{"compound": "LuNi", "space_group": "I41/amd", "method": "r²SCAN", "enthalpy of formation [eV per atom]": -0.4, "observed": "LuNi (Pnma): formation enthalpy = -95 kJ/mol (by high-temperature direct synthesis calorimetry)"}
{"compound": "CuMnP", "space_group": "P4_222", "method": "HSE", "enthalpy of formation [eV per atom]": -0.4}